DFT results

In the lab, CeO2 (Fm-3m) shows an electronic permittivity of 5.31 (single crystal, transmissivity and reflectivity).
Task: estimate the r2SCAN result for ceria (CeO2) (Fm-3m).
Answer: bandgap temperature coefficient dE_g/dT at room temperature -0.48 meV/K, ΔEg(ZPR) -379 meV, Eg(300 K) − Eg(static lattice) -447 meV, change in band gap from 0 to 300 K -68 meV and orientationally averaged clamped-ion permittivity 6.90

Q: What does r2SCAN give for KMgBr2Cl (P2_1/m)?
A: The constant-volume temperature coefficient of the bandgap at room temperature is -1.53 meV/K, the electron-phonon zero-point renormalization of the band gap (fixed lattice) is -400 meV and the fixed-lattice el-ph ΔEg(300 K) including ZPR is -730 meV.

Q: What does r2SCAN give for Na3GaS3 (P2_1/c)?
A: The constant-volume temperature coefficient of the bandgap at room temperature is -1.22 meV/K, the electron-phonon zero-point renormalization of the band gap (fixed lattice) is -296 meV and the fixed-lattice el-ph ΔEg(300 K) including ZPR is -540 meV.

Task: estimate the r2SCAN result for monoclinic Ga2S3.
Answer: constant-volume temperature coefficient of the bandgap at room temperature -0.97 meV/K, electron-phonon zero-point renormalization of the band gap (fixed lattice) -178 meV and fixed-lattice el-ph ΔEg(300 K) including ZPR -386 meV